Simulation summary

Ca2MgPt2Sn3 in Cm, #8
functional: r2SCAN meta-GGA
single-crystal elastic constant C46: 1.8 GPa

double perovskite K2NaGaF6
functional: r2SCAN meta-GGA
shear elastic modulus: 31.1 GPa
E: 78.0 GPa
transverse contraction ratio: 0.25
density: 3.42 g/cm³
bulk modulus: 52.7 GPa
universal anisotropy factor AU: 0.21
measured: bulk modulus = 51.3 GPa

BaSrCrRuO6 in P63mc, double counting: following, kelvin: 600
functional: PBEsol+DMFT at 600 K
magnetic-ion contribution to the states at the poorer edge of the DMFT gap (0 if there is no gap or a wide band sets it): 45 %

Sc4Mg5Hf in P4/mmm
functional: r2SCAN meta-GGA
lightness (L*): 81
a* (CIELAB colour): -2
b* coordinate in CIELAB colour space: -1
chroma in the CIE L*a*b* colour space: 3

2H-WSe2, -2% [0001] uniaxial strain
functional: r²SCAN+D3(BJ)
remark: without LO-TO splitting
highest optical phonon frequency at Γ: 312 cm-1
measured: unstrained WSe2 (P63/mmc): highest zone-centre phonon = 310 cm⁻¹ (resonant Raman scattering)

BaAg2SnS4 in I222, #23
functional: optB86b-vdW
unit-cell parameter a: 6.847 Å
b: 7.178 Å
cell length c: 8.073 Å
measured: a = 6.854, b = 7.127, c = 8.117 Å (diffraction, on the paper's own axes)

MgZrRh2 in Fm-3m, (110) surface
functional: r2SCAN meta-GGA
γ_surf: 1.89 J m-2

LiScTeSe in P3m1, #156
functional: r²SCAN+rVV10
energy above the convex hull: 63 meV/atom
atomisation energy per atom: 4.31 eV per atom
density: 4.25 g/cm³
formation energy per atom including spin-orbit coupling: -1.548 eV per atom

1L-BiOBr supported on RhTe2
functional: r²SCAN+rVV10
work of adhesion W_adh for rigid separation: 0.225 J m-2
interlayer distance: 3.484 Å
contact work function: 5.197 eV
ΔE_vac on adding the sheet: -0.130 eV

C17H17ClN2O2 in Pc, #7
functional: r²SCAN+rVV10 shifted to the HSE06 gap
refractive index in the long-wavelength limit: 1.89
electronic part of the relative permittivity (εel): 3.57
589 nm refractive index: 2.03
zero-frequency electronic birefringence Δn(0): 0.659
birefringence at 589 nm: 0.929
direct absorption edge (α = 1 μm⁻¹): 3.08 eV

NaMn2VF8 in Cmmm, #65
functional: r²SCAN+U
Néel point: 31 K
mean-field estimate of the ordering temperature: 49 K
asymptotic Curie temperature: 19 K
magnon bandwidth: 20 meV
maximum magnon velocity: 1.1 km/s
minimum spin-wave velocity: 0.63 km/s

cobaltite (CoAsS), at T = 300 K
functional: r2SCAN meta-GGA
a-axis phonon thermal conductivity κph: 30 W m-1 K-1
κph ∥ b: 26 W m-1 K-1
lattice thermal conductivity along [001]: 32 W m-1 K-1